DFT results

| formula | space group | case | method | result | experimental value |
|---|---|---|---|---|---|
| Sr2NBr | R-3m | - | PET-OMAD-S (machine-learned potential) | G_VRH 29.02 GPa; E_VRH 72.46 GPa; νH 0.248; longitudinal wave speed cL in a polycrystal 4.292 km s⁻¹; aggregate shear-wave velocity VS 2.483 km s⁻¹; ΘD (elastic) 285.5 K | - |
| Li2PdIn | F-43m | - | PET-OMAD-S (machine-learned potential) | G_VRH 18.63 GPa; E_VRH 51.03 GPa; elastic tensor component C11 73.52 GPa; elastic tensor component C12 60.85 GPa; elastic tensor component C44 36.91 GPa; νH 0.369 | - |
| ordered InAs0.6Sb0.4 | Cm | - | SevenNet-l3i5 (machine-learned potential) | G_VRH 16.92 GPa; E_VRH 44.79 GPa | - |
| B1 LiH | - | under an applied pressure of 5 GPa | PBEsol | G_VRH 56.41 GPa; E_VRH 125.6 GPa; elastic tensor component C11 132.2 GPa; elastic tensor component C12 15.06 GPa; elastic tensor component C44 55.02 GPa | LiH (Fm-3m) at ambient pressure: shear modulus = 35.9 GPa (polycrystal, 298 K, 6Li isotope, ultrasound), Young's modulus = 77.6 GPa (polycrystal, 298 K, 7Li isotope, ultrasound), C11 = 66.8 GPa (single crystal, 298 K, 7Li isotope, adiabatic), C12 = 14.93 GPa (single crystal, 298 K, 7Li isotope, adiabatic), C44 = 42.4 GPa (single crystal, ultrasonic sound velocity) |
| Fe | Im-3m | initial structure: Fmmm | SevenNet-l3i5 (machine-learned potential) | G_VRH 56.68 GPa; E_VRH 143.7 GPa; elastic tensor component C11 134.7 GPa; elastic tensor component C12 87.32 GPa; elastic tensor component C44 100.2 GPa; energy relative to bcc 0.01 meV atom⁻¹ | shear modulus = 83 GPa (bcc), Young's modulus = 200 GPa (bcc, average), C11 = 226 GPa (α, 298 K), C12 = 134.7 GPa (α, single crystal), C44 = 117 GPa (298 K, ambient conditions) |
| Ca2SeO | P4/mmm | - | PBEsol | G_VRH 46.03 GPa; E_VRH 112.2 GPa; maximum zone-centre phonon frequency ω_max of the modelled cell 327.9 1/cm; νH 0.218; longitudinal wave speed cL in a polycrystal 5.964 km s⁻¹; aggregate shear-wave velocity VS 3.580 km s⁻¹ | - |
| InAlN2 | R-3m | - | PBEsol | G_VRH 134.7 GPa; E_VRH 334.1 GPa; elastic tensor component C11 410.9 GPa; elastic tensor component C12 133.5 GPa; elastic tensor component C13 93.57 GPa | - |
| ordered Ta0.5Nb0.5C | P4/mmm | - | PET-OMAD-S (machine-learned potential) | G_VRH 142.4 GPa; E_VRH 367.1 GPa; elastic tensor component C11 471.3 GPa; elastic tensor component C12 264.6 GPa; elastic tensor component C13 132.9 GPa; elastic tensor component C33 603.0 GPa | - |